Calculated properties

r2SCAN run on AFI-type SiO2 finished: pressure derivative of the band gap = 39.4 meV/GPa, computed volume deformation potential of the band gap a_V = -2.62 eV, computed direct-gap volume deformation potential a_V = -2.62 eV, inverse volume compressibility = 66.4 GPa [experiment: SiO2 (rutile type, P42/mnm): bulk modulus = 306 GPa (single crystal, Brillouin scattering)]
r2SCAN run on Sr2RhO4 in I41/acd, at 600 kelvin finished: 100 × F_cubic/F_harmonic at classical thermal displacements = 25, percentage contribution of four-phonon processes to the scattering of heat-carrying phonons = 21, 100 × κ_C/(κ_P + κ_C) = 28
r2SCAN+rVV10 run on WSe4At in P-1 finished: distance to the convex hull = 33 meV per atom, crystal density = 6.95 g/cm3, energy of formation including the spin-orbit interaction = -0.256 eV/atom
r2SCAN+rVV10 run on La10NiSb5 in Pmc21 finished: average Bader volume per La atom = 27.1 Å^3, average Bader volume per Ni atom = 28.2 Å^3, average Bader volume per Sb atom = 41.3 Å^3
r2SCAN+U run on spinel CaCr2O4 finished: 3d orbital population per Cr atom (occupied states) = 4.1, band center ε_3d − E_VBM of occupied Cr states = -2.24 eV, 2p orbital population per O atom (occupied states) = 5.1, band center ε_2p − E_VBM of occupied O states = -3.39 eV
r2SCAN+rVV10 run on SnMo3Se2Te6 in P3m1 finished: average volume per atom = 25.8 Å^3/atom
r2SCAN+rVV10 run on bilayer PdTeSe (remark: this method failed a lab check: work of separation) finished: W_sep = 0.598 J/m^2
r2SCAN+U+rVV10 run on CrBr3 in R-3, at 300 K finished: frequency below which phonons contribute 50% of κ_L in 100 nm grains = 53 1/cm, frequency below which phonons contribute 90% of κ_L in 100 nm grains = 121 1/cm